Computed values

## BiTeO4 (Cc)
DFT (r2SCAN) results
volume per atom: 14.0 Å3/atom

## MgAg4In (C2/m)
DFT (r2SCAN) results
volume per atom: 18.2 Å3/atom

## CdZrO3 (Pnma), pressure: 10 GPa
DFT (PBEsol) results
volume per atom: 11.9 Å3/atom

## MoRh2Al3 (P4/mmm)
optPBE-vdW results
volume per atom: 14.2 Å3/atom

## CdZn3O4 (R3m), -0.8% (11-20) biaxial strain
SevenNet-l3i5 (machine-learned potential) results
volume per atom: 13.4 Å3/atom

## Sc2TiNbCN3 (P63mc)
DFT (PBEsol) results
volume per atom: 10.5 Å3/atom

## Ag2SbGaTe4 (C2)
DFT (PBEsol) results
remark: doubtful: it relaxed to a cell whose proportions differ from the given one's by over 8%
volume per atom: 32.9 Å3/atom

## C12H14Cl2 (P2_1/c)
r²SCAN+rVV10 results
volume per atom: 9.1 Å3/atom

## CoInSi (P2_1/m)
r²SCAN+rVV10 results
volume per atom: 15.2 Å3/atom

## BaSrMnSe3 (Pnma)
r²SCAN+rVV10 results
volume per atom: 28.4 Å3/atom

## CaMgSi (Pnma)
PET-OMAD-S (machine-learned potential) results
volume per atom: 22.3 Å3/atom
expt.: volume = 22.93 Å³/atom (296 K, diffraction)

## InTi5Se8 (C2/m)
DFT (r2SCAN) results
volume per atom: 21.6 Å3/atom

## SnPbGe4Si10 (Amm2)
hybrid DFT (HSE06) results
volume per atom: 22.5 Å3/atom

## ZrNb2Al4 (I4/mmm)
DFT (r2SCAN) results
volume per atom: 17.6 Å3/atom

## BaPbSn2O6 (Pmm2)
DFT (r2SCAN) results
volume per atom: 14.0 Å3/atom

## Fr2LiMnH6 (P-3m1)
DFT (r2SCAN) results
volume per atom: 17.1 Å3/atom

## Fr2ZrS3 (Cmcm)
r²SCAN+rVV10 results
volume per atom: 34.4 Å3/atom

## H (Pa-3), pressure: 3 GPa
PET-OMAD-S+D3(BJ) (machine-learned potential) results
volume per atom: 6.1 Å3/atom

## PtGeS (P2_13)
PET-MAD-S 1.6 (machine-learned potential) results
volume per atom: 17.3 Å3/atom

## SrZnO2 (P4/mmm)
SCAN results
volume per atom: 13.8 Å3/atom
expt.: SrZnO2 (Pnma): volume = 13.90 Å³/atom (diffraction)

## BaSiN2 (Cmce)
r²SCAN+rVV10 results
volume per atom: 15.1 Å3/atom
expt.: volume = 15.09 Å³/atom (150 K, diffraction)

## Ac4N2Se2S (C2/m)
r²SCAN+rVV10 results
volume per atom: 26.9 Å3/atom

## Al3Sn (Pm-3m)
vdW-DF2 results
volume per atom: 22.4 Å3/atom

## Na2TeO4 (I4/mmm)
SCAN+rVV10 results
remark: doubtful: the cell isn't fully relaxed
volume per atom: 12.7 Å3/atom
expt.: Na2TeO4 (Pbcn): volume = 13.22 Å³/atom (diffraction)